First-principles data

barium metavanadate (BaV2O6) (C222, #21) by HSEsol => calculated least direct gap 4.55 eV, density 4.04 g/cm³, energy above competing phases -10 meV/atom
cobalt(III) phosphate (CoPO4) (Pna21, #33) by HSE06 => calculated least direct gap 3.07 eV
elpasolite Cs2NaYF6 (Fm-3m) by HSE06 => calculated least direct gap 9.45 eV
Ag3TaTe4 (P-43m, #215) by r2SCAN => calculated least direct gap 1.84 eV
CaCl2·2H2O (Pbcn, #60) by HSE06 => calculated least direct gap 6.89 eV, calculated band gap with spin-orbit coupling 6.88 eV
K3Mg2O6Sb (C2/m, #12) by HSE06 => calculated least direct gap 5.22 eV, calculated band gap with spin-orbit coupling 5.02 eV, calculated least direct gap with spin-orbit coupling 5.21 eV
α-lithium amidoborane (LiBNH5) by r²SCAN+rVV10 => calculated least direct gap 5.09 eV
C20H13ClO2S (P-1, #2) by HSE06 => calculated least direct gap 3.42 eV, calculated band gap with spin-orbit coupling 3.36 eV
zinc phosphate (Zn3(PO4)2) (P21/c, #14) by HSE06 => calculated least direct gap 5.69 eV, calculated band gap with spin-orbit coupling 5.14 eV
YInI6 (C2) by r²SCAN+rVV10 => calculated least direct gap 1.99 eV, calculated band gap with spin-orbit coupling 1.61 eV
BaNd2PdO5 (P4/mbm) by HSE06 (remark: 4f levels left out) => calculated least direct gap 4.17 eV
K2O2Zn (Ibam, #72) by HSE06 => calculated least direct gap 3.62 eV, density 3.44 g/cm³, energy above competing phases -16 meV/atom; vs experiment: density = 3.45 g/cm³ (single crystal, X-ray density)
Ba3CaGe2 (Ibam, #72) by HSE06 => calculated least direct gap 0.33 eV, calculated band gap with spin-orbit coupling 0.32 eV, calculated least direct gap with spin-orbit coupling 0.32 eV
SbP3O9 (Cc) by HSE06 => calculated least direct gap 6.12 eV, calculated band gap with spin-orbit coupling 5.97 eV
AmCr2F12 (P-1, #2) by HSE06 => calculated least direct gap 1.90 eV
Br5Pb2Rb (I4/mcm, #140) by HSEsol => calculated least direct gap 3.98 eV; vs experiment: optical gap = 3.36 eV (tetragonal (NH4)Pb2Br5 type, powder, 300 K, diffuse reflectance UV-Vis)
IrO6Y3 (R-3, #148) by HSE06 => calculated least direct gap 3.85 eV
Ag2F8RhTl (P2/m, #10) by HSE06 => calculated least direct gap 1.69 eV, calculated band gap with spin-orbit coupling 1.68 eV, calculated least direct gap with spin-orbit coupling 1.68 eV
Be4Cl12Na3Rb (R32, #155) by HSE06 => calculated least direct gap 6.92 eV, calculated band gap with spin-orbit coupling 6.92 eV
Cu2GaO2(BO3) (P21/c) by r²SCAN+U => calculated least direct gap 2.24 eV
CsI8In2Rb (R-3, #148) by HSE06 => calculated least direct gap 3.46 eV, calculated band gap with spin-orbit coupling 3.14 eV, calculated least direct gap with spin-orbit coupling 3.14 eV
AlCoGd3S7 (P63, #173) by HSE06 => calculated least direct gap 2.51 eV
calcium plumbate (Ca2PbO4) (Pbam, #55) by HSE06 => calculated least direct gap 3.13 eV, density 6.06 g/cm³, energy above competing phases -34 meV/atom
KRb2Se4U (P2/m, #10) by HSE06 => calculated least direct gap 1.79 eV